First-principles data

* Pt₄GeTe₅ in No. 166, under biaxial strain of -1.2% in the (11-20) plane: r2SCAN calculated bandgap 0.0 eV
* NbNiAs in No. 62, conduction electrons: HSE06+SOC Seebeck coefficient at 300 K and a carrier concentration of 1e+18 cm⁻³ 12 uV/K, Seebeck coefficient at 300 K and a carrier concentration of 1e+19 cm⁻³ 11 uV/K, Seebeck coefficient at 300 K and a carrier concentration of 1e+20 cm⁻³ 5 uV/K, Seebeck coefficient at 300 K and a carrier concentration of 1e+21 cm⁻³ -40 uV/K
* Pb₇Ni₈SiI₈O₄₈ in No. 1: HSE06 formation energy per atom -0.7 eV per atom
* K2Sn(AsO4)2 in P-3: r2SCAN shifted to the HSE06 gap absorption threshold for vertical transitions at α = 1 μm⁻¹ 5.75 eV, calculated optical absorption onset relative to Eg 0.72 eV, absorption threshold for vertical transitions at α = 10 μm⁻¹ 6.01 eV, α at 589 nm (direct transitions only) 0.00 per μm, ideal PCE at 0.5 μm absorber thickness (direct transitions only) 0.0 %
* CdHgZn2Se4 in P-42m, +1.5% shear strain between [110] and [001]: HSE06 calculated smallest valence-to-conduction band gap at the same k-point 1.280 eV, E_strain 0.552 meV per atom, shear component of the stress tensor 0.453 GPa
* CuAl₂O₄ spinel: r2SCAN0 volume per atom 9 Å³ per atom; vs measured: volume 9.40 Å³/atom (diffraction)
* RbCoNp₂S₄ in No. 63: r2SCAN Co 3d projected DOS at the Fermi level (states/eV per Co atom) 0.70, Np 6d projected DOS at the Fermi level (states/eV per Np atom) 0.14, Np 5f projected DOS at the Fermi level (states/eV per Np atom) 0.19, S 3p projected DOS at the Fermi level (states/eV per S atom) 0.047
* LaNbF₇ in No. 14: r2SCAN+rVV10 volume per atom 13 Å³ per atom
* Ti4NbGa3 in I4/mmm: MACE-MPA-0 (machine-learned potential) formation energy per atom -0.4 eV per atom
* InGa3Te4I4 in P1: HSE06+D3(BJ) reciprocal of the direction-averaged inverse hole effective mass 0.384 m₀, GH 10.89 GPa, E_VRH 27.44 GPa, max. Γ phonon freq. (computed cell) 258.8 cm-1, enthalpy of mixing ΔH_mix from the C2/m end members InTeI and GaTeI 5.004 meV per atom, Poisson's ratio from the Hill-averaged bulk and shear moduli 0.260
* Sc₃Hf₂TaN₆ in No. 12: r2SCAN volume per atom 11 Å³ per atom
* Nb₄B₂GeSe in No. 187, in the Nb₄B₂SnSe lattice: LAK electronic density of states near the Fermi level (within about 0.2 eV) 0.374 states/eV per atom
* gamma-Sn₃N₄: HSE06+D3 calculated bandgap 2.0 eV; vs measured: band gap 1.55 eV (γ, spinel)
* CaLa2Zn2 in P4/mbm: r2SCAN maximum ρλ over the transport axes 32.5 ×10⁻¹⁶ Ω m², current spin polarization -12 %
* CaAl₂O₄ in No. 11, O 1s XPS peak, reference: IrO2, in space group 136: r2SCAN BE relative to the VBM 528.59 eV, core-level shift -1.41 eV, initial-state core-level shift -3.98 eV, screening contribution to ΔEB 2.57 eV
* orthorhombic ZnO₂H₂(010)/hexagonal WSe₂(0001) heterojunction: r2SCAN+rVV10 with HSE06 band edges VBM of the film relative to the substrate -2.30 eV, CBM of the film relative to the substrate 1.20 eV